{"compound": "YPaS4", "space_group": "C2/m, monoclinic", "system": "600 K", "method": "r2SCAN+rVV10", "κph ∥ a [W/(m K)]": 1.8, "κL,b [W/(m K)]": 5.9, "c-axis lattice thermal conductivity [W/(m K)]": 4.4}
{"compound": "TaVRu", "space_group": "P4/nmm, tetragonal", "method": "r²SCAN", "Drude plasma energy ħΩ_p [eV]": 4.23, "√⟨v_F²⟩ [×10⁵ m/s]": 4.28, "electrical resistivity times electron MFP [×10⁻¹⁶ Ω m²]": 13.5, "lowest plasma frequency ωp [eV]": 3.11, "Drude plasma energy (maximum over directions) [eV]": 4.69, "product of bulk resistivity and mean free path (ρ0λ) along the optimal axis [×10⁻¹⁶ Ω m²]": 11.1}
{"compound": "β-Si3N4", "system": "complex of a P dopant on a Si site and an O dopant on a N site (P_Si–O_N)", "method": "HSE06", "total magnetization for charge state q = +2 [Bohr magnetons]": 0, "total magnetization for charge state q = 0 [Bohr magnetons]": 0, "total magnetization for charge state q = -2 [Bohr magnetons]": 0}
{"compound": "MnNbO3", "space_group": "P-1, triclinic", "method": "r2SCAN+U and HSE06", "static dielectric constant κ": 17.0}
{"compound": "Zr2Pt2GaBi", "space_group": "I-42d, tetragonal", "system": "(112) face, top layer Zr, then Zr and Pt and, on the other side, top layer GaBi, then Pt", "method": "r²SCAN", "mean surface energy γ [J m⁻²]": 1.51, "directionally averaged mean tensile surface stress f [N/m]": 0.9}
{"compound": "CsLiCeCl6", "space_group": "P-31c, trigonal", "method": "r2SCAN+rVV10", "EFG Vzz (Cs) [×10²¹ V/m²]": -5.75, "quadrupole asymmetry parameter for cesium": 0.00, "absolute value of the nuclear quadrupole coupling constant of cesium [MHz]": 0.477, "Cs NQR frequency ν_NQR (highest line) [MHz]": 0.102, "EFG Vzz (Li) [×10²¹ V/m²]": -0.015, "quadrupole asymmetry parameter for lithium": 0.00}
{"compound": "AuSn4Sb", "space_group": "C2/c, monoclinic", "system": "(001) face, 8.8 Å thin film", "method": "PBEsol", "work function Φ [eV]": 4.18}
{"compound": "Bi2OS2", "space_group": "C2/m, monoclinic", "system": "two-dimensional structure, 1 layer thick", "method": "rVV10", "remark": "doubtful", "hole effective mass (harmonic mean over directions) [m_0]": 0.982}
{"compound": "MgZrCoNi", "space_group": "F-43m, cubic", "method": "r²SCAN", "reflectivity for light of wavelength 450 nm [%]": 47, "reflectivity for light of wavelength 550 nm [%]": 52, "reflectivity for light of wavelength 633 nm [%]": 56, "reflectivity for light of wavelength 650 nm [%]": 56}
{"compound": "GeCl3F3Si", "space_group": "C2/m, monoclinic", "system": "at 4 GPa", "method": "LDA", "calculated bandgap [eV]": 4.58}
{"compound": "BiMg2O4", "space_group": "Fd-3m, cubic", "method": "r2SCAN, harmonic", "highest phonon frequency calculated with r2SCAN [cm-1]": 625, "ω_min at cell-doubling q-points (r2SCAN, negative if imaginary) [cm-1]": 68, "upper-to-lower edge frequency ratio of the lowest phonon band gap (r2SCAN, 1 if no gap)": 1.14, "CV per unit volume at 298 K (r²SCAN, harmonic) [MJ/(m³·K)]": 2.69}
{"compound": "Ba2In2O5", "space_group": "P4/mmm, tetragonal", "system": "n-type conduction", "method": "HSE06 with spin–orbit coupling", "300 K Seebeck coefficient when doped to 1e+18 carriers per cubic centimeter [μV/K]": -317, "300 K Seebeck coefficient when doped to 1e+19 carriers per cubic centimeter [μV/K]": -139, "300 K Seebeck coefficient when doped to 1e+20 carriers per cubic centimeter [μV/K]": -37}
{"compound": "Ba2FeReO6", "space_group": "I4/mmm, tetragonal", "method": "r2SCAN+U", "ħω_p (intraband, unscreened) [eV]": 1.70, "minimum principal-axis bare plasma energy ħω_p,min [eV]": 1.50, "first (lowest) plasmon energy [eV]": 0.97, "spectral width of the transmission window above the plasmon [eV]": 1.39, "opaque-surface solar absorptance α_sol [%]": 80, "T_vis of a 10 nm film [%]": 91}
{"compound": "Ra2CuBr6", "space_group": "P21/c", "method": "r2SCAN+U+rVV10", "Cu 3d orbital occupancy per atom": 9.5, "barycentre of the filled part of the Cu 3d band referenced to the valence band edge Ev [eV]": -3.31, "Br 4p orbital occupancy per atom": 5.7, "barycentre of the filled part of the Br 4p band referenced to the valence band edge Ev [eV]": -1.57}
{"compound": "ZrCo4Au", "space_group": "F-43m", "method": "r²SCAN", "saturation magnetisation μ_0M_s [T]": 0.89, "spin polarization at the Fermi level [%]": -47}
{"compound": "cubic NbO(110)/tetragonal CuGaSe2(101)", "method": "r2SCAN+rVV10", "remark": "this method failed a lab check: work of separation", "ideal work of separation [J m⁻²]": 1.60}
{"compound": "Zr6PtSi2", "space_group": "P-62m, hexagonal", "method": "r²SCAN", "electronic density of states N(EF) with SO coupling [per eV per atom]": 0.84, "cohesive energy including spin-orbit coupling [eV/atom]": 6.08}
{"compound": "epsilon1-Cu3Ge", "space_group": "Pmmn", "system": "+3% biaxial strain in the (010) plane", "method": "PET-OMAD-S (machine-learned potential)", "softest optical mode frequency at q = 0 (negative if unstable) [cm-1]": 77.98}
{"compound": "Rb2MgH4", "space_group": "I4/mmm", "method": "PBEsol", "average electron effective mass [m_0]": 0.42}
{"compound": "RbLiPuCl5", "space_group": "C2/c", "method": "r2SCAN+rVV10", "average electron effective mass [m_0]": 24.00}
{"compound": "Cu15Al4Si", "space_group": "P4/mmm", "method": "r²SCAN", "E_f [eV/atom]": -0.16}
{"compound": "MgAgGaSe3", "space_group": "Cm, monoclinic", "method": "r2SCAN0", "calculated bandgap [eV]": 2.19}
{"compound": "Ta4CoAs", "space_group": "I422, tetragonal", "method": "r²SCAN", "calculated bandgap [eV]": 0.00}
{"compound": "Na2AgCdBr6", "space_group": "P1, triclinic", "method": "HSE06", "calculated bandgap [eV]": 0.98}
{"compound": "stannite-type Cu2ZnSnS4", "system": "uniaxially strained by -1.5% along [100]", "measured": "unstrained Cu2ZnSnS4 (I-4): volume = 20.02 Å³/atom (293 K, diffraction)", "method": "PBEsol", "cell volume per atom [Å3/atom]": 19.3}
{"compound": "K3Bi2PuTe6", "space_group": "C2/m, monoclinic", "method": "r2SCAN+rVV10", "magnitude of ms(Pu) with SOC [Bohr magnetons]": 4.78}
{"compound": "Cs2MgHf2Te6", "space_group": "C2/m, monoclinic", "method": "r2SCAN+rVV10", "distance to the convex hull [meV atom⁻¹]": 23, "atomisation energy per atom [eV/atom]": 4.00, "density ρ [g/cc]": 5.71, "heat of formation with spin-orbit effects included [eV/atom]": -1.108}
{"compound": "Cd2GeSiP4", "space_group": "I-4", "system": "O on P's site", "method": "r2SCAN with HSE06 band edges", "FWHM at 300 K of the luminescence from electron capture by a centre of charge 0 [eV]": 0.40}
{"compound": "NbHfTaC3", "space_group": "Imm2, orthorhombic", "method": "PBEsol", "cell volume per atom [Å3/atom]": 11.3}
{"compound": "Na2BiGaBr6", "space_group": "R3", "method": "HSE06", "calculated bandgap [eV]": 2.76}
{"compound": "Sc2TaRu3", "space_group": "P4/mmm, tetragonal", "method": "r²SCAN", "absorptive part of the interband relative permittivity at 3 eV": 16, "absorptive part of the interband relative permittivity at 5 eV": 15}
{"compound": "Co3Si7", "space_group": "Im-3m, cubic", "method": "MACE-MPA-0 (machine-learned potential)", "incompressibility [GPa]": 165}